Calculated properties

At the r2SCAN meta-GGA level, CHf2N2Ti (P-3m1, trigonal) shows a volume of 11.2 Å³/atom.
According to GGA-PBEsol, CN2Nb2Ta (P-6m2, hexagonal) has an electrical resistivity at 300 K of 17.7 micro-ohm cm.
At the r2SCAN+rVV10 level, a (001)-oriented CdF2I2K2 surface (I4/mmm, tetragonal) shows a semilocal electron affinity χ = E_vac − E_C of 3.46 eV and a surface semi-local DFT ionization potential (IP) of 6.57 eV.
At the GGA-PBE level, BiCrS3 (Cmcm, orthorhombic) shows a theoretical electronic band gap of 0.82 eV.
According to PBE+D3(BJ), an isolated sheet of orthorhombic tungsten ditelluride (2 layers) has a cleavage energy of 0.59 J/m².
At the r2SCAN meta-GGA level, lithium beryllium silicate (Pc, monoclinic) shows a bulk modulus of 116 GPa.
According to MS2, sodium lanthanum titanate (P4/mmm, tetragonal) has a theoretical electronic band gap of 2.38 eV.
According to GGA-PBEsol, NaNO2 (Imm2) (+2.25% shear strain between [010] and [100]) has a polycrystalline longitudinal sound velocity of 4.403 km s⁻¹, a polycrystalline shear wave velocity of 2.309 km s⁻¹ and a Debye temperature derived from elastic moduli of 325.1 K. As measured, unstrained NaNO2 (Imm2) has a Debye temperature of 302 K (single crystal, calorimetric, specific heat below about 4 K).
According to r2SCAN meta-GGA, BrKO3 (R3m, rhombohedral) (+1.2% biaxial strain in the (0001) plane) has an energy relative to the unstrained structure of 0.631 meV/atom and a mean in-plane stress (negative in compression) of 0.558 GPa.
According to GGA-PBE, a (11-20)-oriented 2H-copper scandium oxide surface (P63/mmc, hexagonal) (8.0 Å film) has a theoretical electronic band gap of 2.11 eV. Measurements on bulk CuScO2 (phase not stated) find an optical gap of 3.3 eV.
At the r2SCAN meta-GGA level, CoCsScTe3 (Cmcm, orthorhombic) shows a ρ_calc of 5.06 g/cm³ and an E_coh per atom of 3.73 eV per atom.
At the GGA-PBE level, Ba2ZrP2Cl2 (R-3m) (no spin) shows a formation energy per atom of -1.65 eV per atom.